Benchmark for Eu2ZnGe2OS6 (P-421m)

### Band gap
| source | value | notes |
|---|---|---|
| hybrid DFT (HSE06) | 1.96 eV | calculated |
| HSE06+D3 | 1.93 eV | calculated |
| PBE0 | 2.69 eV | calculated |
| DFT (LDA) | 0.00 eV | calculated |
| DFT (r2SCAN) | 0.00 eV | calculated |
| DFT-PBEsol | 0.00 eV | calculated |
| r2SCANh, on the r2SCAN structure | 1.13 eV | calculated |
| optB86b-vdW | 0.00 eV | calculated |
| vdW-DF3-opt2 | 0.00 eV | calculated |
| CAM-B3LYP, on the r2SCAN structure | 4.92 eV | calculated |
| r2SCAN0 | 3.08 eV | calculated |
| PBE0, on the r2SCAN structure | 2.59 eV | calculated |
| r2SCAN+U, with Eu²⁺ and U = 5 eV, on the r2SCAN structure | 1.98 eV | calculated |
| DFT-PBE | 0.00 eV | calculated |
| lab | 2.35 eV | powder, diffuse reflectance |

### Lattice constant a
| source | value | notes |
|---|---|---|
| vdW-DF-cx | 9.29 Å | calculated |
| DFT (LDA) | 9.154 Å | calculated |
| PBE0 | 9.435 Å | calculated |
| hybrid DFT (HSE06) | 9.442 Å | calculated |
| rev-vdW-DF2 | 9.343 Å | calculated |
| DFT-PBE | 9.438 Å | calculated |
| r2SCAN+D3 | 9.314 Å | calculated |
| DFT-PBEsol | 9.26 Å | calculated |
| BLYP | 9.624 Å | calculated |
| revPBE+D3 | 9.28 Å | calculated |
| HSEsol | 9.326 Å | calculated |
| r2SCANh | 9.382 Å | calculated |
| PBE+D3 | 9.309 Å | calculated |
| DFT (r2SCAN) | 9.366 Å | calculated |
| lab | 9.397 Å | powder XRD |

### Lattice constant c
| source | value | notes |
|---|---|---|
| r2SCAN+rVV10 | 6.106 Å | calculated |
| HSEsol | 6.097 Å | calculated |
| DFT (LDA) | 5.961 Å | calculated |
| DFT (r2SCAN) | 6.143 Å | calculated |
| vdW-DF2 | 6.316 Å | calculated |
| DFT-PBE | 6.17 Å | calculated |
| vdW-DF3-opt2 | 6.091 Å | calculated |
| PBE0 | 6.191 Å | calculated |
| BLYP | 6.313 Å | calculated |
| r2SCANh | 6.162 Å | calculated |
| revPBE | 6.262 Å | calculated |
| RPBE | 6.294 Å | calculated |
| DFT-PBEsol | 6.037 Å | calculated |
| hybrid DFT (HSE06) | 6.195 Å | calculated |
| lab | 6.159 Å | powder XRD |